First-principles data

SrSnS2(100) slab (space group P21/m, No. 11), 4.2-Å-thick slab | SCAN+rVV10 | computed bandgap 2.28 eV
Hf2Pd3Au (space group P4mm) | r²SCAN | N(EF) 0.29 per eV per atom
Nb8Ge(010) slab (space group Fmmm, No. 69), 9.7-Å-thick slab | r²SCAN | E_vac − EF 3.99 eV
ordered WSi0.5Ge1.5 (space group C2, No. 5) | HSE | DOS within ~0.2 eV of EF 0.322 states/eV per atom
KPt2S3 (space group R-3m, No. 166), O substitutional on S, in the growth limit that most favours this defect | r²SCAN with HSE06 band edges | formation energy ΔEf with the Fermi level at the center of the bandgap 1.76 eV
TaFeB2 (space group Pnma, No. 62) | r²SCAN | average Bader charge of Ta 1.58 e | average Bader charge of Fe 0.16 e | average Bader charge of B -0.87 e
Ba2Sc2(B2O5)(BO3)2 (space group C2/c, No. 15), B monovacancy, Wyck. 8f, x/a = 0.05, y/b = 0.33, z/c = 0.91 | r²SCAN with HSE06 band edges | unpaired-spin count for q = +2 1 | unpaired-spin count for q = +1 0.00 | unpaired-spin count for q = 0 1 | unpaired-spin count for q = -1 0.00 | unpaired-spin count for q = -3 0.00
IrF4(010) slab (space group Fdd2, No. 43), 9.5-Å-thick slab | r²SCAN | surface electron affinity 7.13 eV
AgInS2 (space group R-3m, No. 166) | r²SCAN+rVV10 with independent particles and HSE06's gap, at long wavelengths | Δn(ω→0) in the IPA 0.182 | index of refraction n(λ → ∞) at the independent-particle level 2.49 [expt.: AgInS2 (chalcopyrite, I-42d): refractive index 2.5]
cubic perovskite CsCdF3 (space group Pm-3m, No. 221), p-type carriers | HSE06 + SOC | absolute Seebeck coefficient S(T = 600 K) at doping level N = 1e+18 cm⁻³ 752 μV K⁻¹ | absolute Seebeck coefficient S(T = 600 K) at doping level N = 1e+19 cm⁻³ 554 μV K⁻¹ | absolute Seebeck coefficient S(T = 600 K) at doping level N = 1e+20 cm⁻³ 356 μV K⁻¹ | absolute Seebeck coefficient S(T = 600 K) at doping level N = 1e+21 cm⁻³ 158 μV K⁻¹
NaCl-type BaTe | HSE | computed bandgap 2.35 eV
Zn2Mo3O8 (space group P63mc, No. 186), using the r2SCAN+U-optimized structure | DD-r²SCANH with spin-orbit coupling | computed bandgap 3.15 eV [expt.: band gap 1.75 eV (polar hexagonal A2Mo3O8 (kamiokite type), single crystal, optical transmittance)]
Sr2PdAl2 (space group C2/c, No. 15) | r²SCAN | Sr 4d contribution to N(EF) in states per eV per Sr atom 0.43 | Pd 4d contribution to N(EF) in states per eV per Pd atom 0.18 | Al 3p contribution to N(EF) in states per eV per Al atom 0.55
Sc2Mn3Ru (space group C2/m, No. 12) | r²SCAN | scandium 3d occupation number per atom 1.9 | occupied Sc 3d band center relative to the Fermi level -1.64 eV | manganese 3d occupation number per atom 5.6 | occupied Mn 3d band center relative to the Fermi level -2.86 eV | ruthenium 4d occupation number per atom 7.6 | occupied Ru 4d band center relative to the Fermi level -2.18 eV
YbICl2 (space group C2/m) | r²SCAN+rVV10 | formation energy from the elements -2.07 eV per atom
NaAgS (space group Cmme) | HSE | computed smallest valence-to-conduction band gap at the same k-point 3.525 eV | harmonic mean of the directional hole effective masses 0.790 m0
Ba3Nb2O5S2 (space group I4/mmm, No. 139) | r²SCAN | sulfur 3p occupation number per atom 5.1 | occupied S 3p band center relative to the Fermi level -3.13 eV
Cs2NpAt6 (space group Fm-3m) | r²SCAN+rVV10 | net magnetization 0.00 μ_B/atom
La3Mg3Co2 (space group C2/m) | r²SCAN | maximum sphere-projected spin moment 0.95 μ_B
ScWN3 (space group P21/m, No. 11) | r²SCAN | Fröhlich coupling constant α for electrons 0.986 | stabilisation energy of the electron polaron 79 meV | m*_pol (electron) 0.92 m0 | Fröhlich polaron coupling constant for holes 1.64 | polaron binding energy for holes 134 meV | polaron mass for holes 2.8 m0
PbAu2F8 (space group I422) | r²SCAN | Bader volume averaged over Pb sites 20.4 Å3 | Bader volume averaged over Au sites 17.4 Å3 | Bader volume averaged over F sites 15.1 Å3
WS3 (space group P4/nmm) | HSEsol | average volume per atom 29.5 Å³ per atom
Nb2AuC (space group P63/mmc, No. 194) | GGA-PBEsol | minimum optical phonon frequency ω_min at the Γ point (imaginary modes negative) 58.24 cm⁻¹ | ρab (phonon-limited, 300 K) 16.32 μΩ·cm | phonon resistivity ρph parallel to c at T = 300 K 17.00 μΩ·cm | electron-phonon mass enhancement parameter λ 0.405 | conduction-electron mean free path at 300 K 6.753 nm
Ga7AlN6P2 (space group Cm), neutral N vacancy (site 2 of 6), 32-atom cell, from the pure elements | r²SCAN+SOC (remark: doubtful: it includes the strain energy of another functional's geometry) | defect formation energy 4.37 eV